Calculated properties

## Ga2 Mg3 Sr4 [C2/m]
DFT (r2SCAN) results
wavelength (dip in reflectance): 440 nm
reflectance (dip in reflectance): 49 %

## Ag1 Al1 S1 Te1 [Cc]
r2SCAN+rVV10 results
elastic constant (C11): 84.8 GPa
elastic constant (C12): 39.3 GPa
elastic constant (C13): 51.3 GPa
elastic constant (C22): 87.4 GPa
elastic constant (C23): 53.1 GPa
elastic constant (C33): 70.5 GPa

## MoSnO4 [P213], -1.5% biaxial strain in the (001) plane
r2SCAN+SOC results
energy relative to the unstrained cell: 1.253 meV/atom
mean in-plane stress, positive in tension: -0.865 GPa

## In1 K1 Se2 [I$\bar{4}$m2]
PET-OMat-S+D3(BJ) (machine-learned potential) results
lowest optical phonon at the zone centre (negative if imaginary): 60.48 cm⁻¹

## MoRh6Ir2 [C2/m]
DFT (r2SCAN) results
elastic constant (C11): 529 GPa
elastic constant (C12): 221 GPa
elastic constant (C13): 159 GPa
elastic constant (C22): 474 GPa
elastic constant (C23): 221 GPa
elastic constant (C33): 529 GPa

## Ag4Ta3NbO12 [Im-3m]
SevenNet-l3i5 (machine-learned potential) results
bulk modulus: 206 GPa

## β-TaNO [P21/c], +2% biaxial strain in the (001) plane, other dimensions held
DFT (r2SCAN) results
mean distance to the nearest neighbour: 2.050 Å
shortest distance from Ta to its first shell of neighbours: 2.036 Å
longest distance from Ta to its first shell of neighbours: 2.229 Å

## (10$\bar{1}$4)-oriented Al1 Fe1 H6 Li1 surface [R3], spin-unpolarized
DFT (r2SCAN) results
surface energy: 0.09 J/m2

## Cd1 Ga1 P1 S1 [R3m]
DFT (r2SCAN) results
largest shear thickness coupling k2: 0.3 %
largest clamped film e31f: 0.13 C/m²
largest harvesting figure: 0.2 GPa

## zinc-blende CdTe [F-43m], (100) surface
r2SCAN+rVV10 results
surface energy: 0.44 J/m2

## In1 Sc2 Si1 [Amm2]
DFT (r2SCAN) results
reflectance (450 nm): 43 %
reflectance (550 nm): 48 %
reflectance (633 nm): 45 %
reflectance (650 nm): 44 %

## Au9 Sn2 Sr3 [Immm]
DFT (r2SCAN) results
reflectance (450 nm): 59 %
reflectance (550 nm): 65 %
reflectance (633 nm): 69 %
reflectance (650 nm): 69 %

## Br4 Na1 U1 [C2/m]
r2SCAN+rVV10 results
layer ionisation energy: 4.76 eV
layer electron affinity: 3.66 eV
layer net moment: 3 μB per formula unit
layer thickness between outermost nuclei: 3.29 Å
layer spacing in the crystal: 6.22 Å
shortest contact between layers: 3.87 Å

## Pt12 Sc3 V1 [P4/mmm]
DFT (r2SCAN) results
mean Bader charge (Sc): 1.72 e
mean Bader charge (V): 1.43 e
mean Bader charge (Pt): -0.55 e

## (101)-oriented Ba1 O7 S2 surface [P$\bar{1}$], top layer O, then O, from the bulk band edges
DFT (r2SCAN) results
surface electron affinity: 2.18 eV

## WCr3B4 [Imm2]
DFT (r2SCAN) results
states at the Fermi level per eV per atom of its element (W 5d): 0.29
states at the Fermi level per eV per atom of its element (Cr 3d): 0.69
states at the Fermi level per eV per atom of its element (B 2p): 0.060

## Pd5 Se1 Zn1 [P4/mmm]
DFT (r2SCAN) results
resistivity rise at 300 K: 0.35 % per K
resistivity at 77 K: 5.8 μΩ cm
resistivity of 8nm wire along best of three axes at 300 K: 47 μΩ cm
current weighted mean free path at 300 K: 12 nm
Drude lifetime at 300 K: 19 fs
electronic thermal conductivity by Wiedemann Franz at 300 K: 25 W/(m K)

## zinc-blende AlAs [F$\bar{4}$3m], at 6 GPa
PET-OMAD-S (machine-learned potential) results
remark: without LO-TO splitting
highest zone-center phonon frequency: 384 cm-1
experiment: AlAs (zinc blende, F-43m) at ambient pressure: highest zone-centre phonon 363 cm⁻¹ (Raman)

## MgZrO3 [R-3]
DFT (r2SCAN) results
rms displacement along one axis at 298 K (Mg): 0.075 Å
rms displacement along one axis at 298 K (Zr): 0.062 Å
rms displacement along one axis at 298 K (O): 0.074 Å

## α-quartz SiO2 [P3221], C on Si's site next to interstitial O
hybrid DFT (HSE06) results
metastable transition level above valence band (0/-1): 4.95 eV
metastable transition level below conduction band (0/-1): 2.83 eV

## Br6 Er1 Rb1 Tl2 [R3]
r2SCAN+rVV10 results
mean electron effective mass: 1.20 m_e

## Ba2NH [R3m], neutral H vacancy, 28-atom cell
DFT (r2SCAN) results
mean outward shift of the defect site's first shell of neighbours: 0.028 Å
largest shift of a host atom: 0.039 Å

## La1 Na1 O8 S2 [P$\bar{1}$]
DFT (r2SCAN) results
nearest neighbours (S–O): 1.47 Å
nearest neighbours (Na–O): 2.41 Å
nearest neighbours (La–O): 2.53 Å

## O6 Rb1 U1 W1 [Imma]
r2SCAN+U results
energy above hull: 28 meV/atom
density: 6.42 g/cm³